Computed values

crystal; symmetry; lab value; functional; result
paraelectric h-LuFeO3; -; "LuFeO3 (P63cm): ordered moment 2.84 μB (for Fe, 6 K, neutron diffraction); LuFeO3 (orthorhombically distorted perovskite, Pnma): saturation magnetisation 0.0119 T"; r2SCAN+rVV10; "maximum local moment m_max 3.72 μB; magnetisation μ_0M 0.00 T; magnetic energy difference ΔE = E_other − E_FM (lowest-energy other order) -253.5 meV per magnetic atom"
K1 O3 P1; P212121; -; G₀W₀@r2SCAN, before the exciton; computed E_g (G0W0, no excitonic correction) 8.93 eV
Ga4 W2 Y1; I4/mmm; -; r²SCAN; ΔE_f -0.3 eV per atom
Ga2 In1 P3; I-4m2; -; DFT-LDA; computed electronic band gap 1.2 eV